With r2SCAN+D3(BJ), we obtain for a free-standing 2D crystal of BiSbSe₃ (bilayer, one layer rotated by 180°, Se directly above Sb) a bilayer binding energy of 0.310 J m-2.

Calculations on ZrBe₄C₃ (R-3m, No. 166) with PBE yield a net spin moment of 0.00 μB per atom.

With r2SCAN+U, we obtain for Na₂Sr₃V₂F₁₂ (C2/m, No. 12) a net spin moment of 0.00 μB per atom.

With r2SCAN, we obtain for LiCoS₂ (P-3m1, No. 164) an atomic volume of 14.2 Å^3/atom.

Experimentally, CoAl (Pm-3m) has a Debye temperature of 630 K (calorimetric, adiabatic low-temperature calorimetry). Calculations on B2 CoAl with PBE yield a c44 of 140.7 GPa, a ν_H of 0.247, a polycrystalline longitudinal elastic wave velocity v_l of 7.270 km/s, a polycrystalline shear wave velocity of 4.215 km/s and an elastic-constant Debye temperature T_D of 615.2 K.

Calculations on ZrIr3B2 (P6/mmm) with r2SCAN yield a density of 14.78 g/cc, an atomization energy per atom of 7.22 eV per atom and a density of states at the Fermi energy of 0.353 per eV per atom.

With strained cells' levels (r2SCAN, without spin-orbit coupling), we obtain for TlScS2 (R-3m) (temperature: 600, bands: hse06, carriers: electrons, doping: 19) a CBM deformation potential E_def of 4.1 eV.

With r2SCAN with spin-orbit coupling, we obtain for YGaI (R-3m) an E_g (r2SCAN+SOC) of 0.00 eV and a topologically nontrivial band gap (r2SCAN) of 0.00 eV.

Calculations on LiMnNi₂ (Fm-3m, No. 225) with r2SCAN yield a calculated band gap E_g of 0.00 eV.

With HSE06, on the structure from r2SCAN+rVV10, of the electrons alone, at long wavelengths, we obtain for Cu2ZnSiSe4 (Pc) a n_HSE06 of 2.658 and a HSE06-calculated refractive-index anisotropy Δn of 0.040.

Calculations on K₃Sb₇ (R3m, No. 160) with r2SCAN+rVV10 yield an E_f of -0.30 eV per atom.

With RPBE, we obtain for the Pt-on-Os(0001) slab (strain −2%, temperature 285 °C) a d-band center ε_d of -2.65 eV, a min. ΔE_ex with the 2nd layer of 1.21 eV and an energy of adsorption of CO on the surface of -0.733 eV.

Calculations on Rb2TeO3 (C2/m) with HSE06 yield a calculated direct band gap of 4.92 eV.

With r2SCAN, we obtain for Cs₃Ag₂Ge₂Cl₉ (Cm, No. 8) a clamped-ion permittivity ε_∞ computed with the r2SCAN functional of 3.76.

With vdW-DF-cx, we obtain for La₂GeI₂ (P-3m1, No. 164) a net spin moment of 0.00 μB per atom.

In experiments on WP (Pnma), the density is 12.365 g/cm³ (X-ray). Calculations on MnP-type WP (Pnma, No. 62) with r2SCAN yield a density of 12.27 g/cc, an energy relative to competing phases of 34 meV per atom, an atomization energy per atom of 6.07 eV per atom and a density of states at the Fermi energy of 0.37 per eV per atom.

Calculations on RbKO (Pnma, No. 62) with r2SCAN+rVV10 yield a density of 3.76 g/cc, an energy relative to competing phases of -5 meV per atom and an atomization energy per atom of 2.71 eV per atom.

With PBEsol, we obtain for PdSb₂ (Pa-3, No. 205) (at the lattice parameters of AuSb₂) a ⟨d_NN⟩ of 2.763 Å and a ⟨d⟩ from the Pd site to its 6 NNs of 2.763 Å.

Calculations on PrPtSb (P6₃mc, No. 186) with PBEsol, harmonic yield a maximum phonon frequency (PBEsol) of 202 cm-1, a most negative phonon frequency (PBEsol, 0 if no imaginary modes) of 0 cm-1, a minimum PBEsol ω_opt at Γ (< 0 if imaginary) of 62 cm-1, a normalized first moment of the Sb partial phonon DOS (PBEsol) of 137 cm-1, a 1D u_rms (Sb, 298 K, PBEsol) of 0.095 Å and a 1D u_rms (Sb, 0 K, PBEsol) of 0.037 Å.

With r2SCAN, we obtain for MgV₂Rh₅Pd₄ (Pmm2, No. 25) a compression modulus of 207 GPa.

Calculations on Si(SO₄)₂ (P-3, No. 147) with r2SCAN+D4 yield an energy cost of exfoliation per unit area (ΔE_exf) of 11.1 meV/Å^2 and an E_exf (no vdW term) of 0.50 meV/Å^2.

Calculations on MnBe₂Al₂ (P-1, No. 2) with r2SCAN yield an E_f of 0.09 eV per atom.

With PBEsol, we obtain for LiAg7 (Fm-3m) (remark: without LO-TO splitting) a highest-frequency Γ mode without LO–TO splitting of 291 cm-1.

Measurements on CsCdBr3 (P63mc) find a volume of 34.87 Å³/atom (293 K, diffraction). Calculations on CsCdBr₃ (P6₃/mmc, No. 194) with PBEsol yield an atomic volume of 33.7 Å^3/atom.